{"compound": "SeIBr", "space_group": "R3, No. 146", "method": "HSE", "computed least direct gap [eV]": 2.02}
{"compound": "Ca2CdAs2", "space_group": "Cmc21, No. 36", "method": "HSE", "computed least direct gap [eV]": 1.55, "density [g/cm³]": 4.43, "energy above competing phases [meV/atom]": -55, "observed": "band gap = 1.0 eV (UV/vis absorption)"}